[r2SCAN] Zr2AuAl3 in R-3m: atomic volume = 17.7 Å^3/atom
[r2SCAN] BaCuGa3 in I4mm: atomic volume = 21.3 Å^3/atom
[r2SCAN] Tl2AgICl2 in Cmmm: atomic volume = 30.2 Å^3/atom
[r2SCAN] CaPbTi2O6 in Amm2: atomic volume = 12.7 Å^3/atom
[PET-OMAD-S (machine-learned potential)] tungsten carbide (WC) in P4/nmm, (100)-plane biaxial strain: +1.5%: atomic volume = 10.4 Å^3/atom; vs observed: unstrained WC (P-6m2): volume = 10.38 Å³/atom (diffraction)
[mBEEF] SrGeTa2O8 in C2/m: atomic volume = 15.4 Å^3/atom
[r2SCAN] Ge5SSeTe3 in Cm, (001)-plane biaxial strain: -2%: atomic volume = 25.4 Å^3/atom
[r2SCAN] Ho3(SeO3)4F in P6_3mc: atomic volume = 15.5 Å^3/atom
[r2SCAN] TiSi3O8 in Cmmm: atomic volume = 8.4 Å^3/atom
[LDA] boron nitride (BN) in P-6m2: atomic volume = 8.6 Å^3/atom; vs observed: BN (F-43m): volume = 5.91 Å³/atom (diffraction)
[HSE06] La7YO12 in P3m1: atomic volume = 16.0 Å^3/atom
[r2SCAN] PbSi3C4 in P-43m: atomic volume = 11.9 Å^3/atom
[AM05] Pb4SSe2Te in P4/mmm, (001)-plane biaxial strain: -1%: atomic volume = 28.9 Å^3/atom
[r2SCAN] ZrTi2Ni3As in P4/nmm: atomic volume = 14.2 Å^3/atom
[PET-OMat-S (machine-learned potential)] TiV3Pb2Ge2 in P3m1: atomic volume = 18.9 Å^3/atom
[r2SCAN+rVV10] Ba2CuAuN in P2_1/m: atomic volume = 25.1 Å^3/atom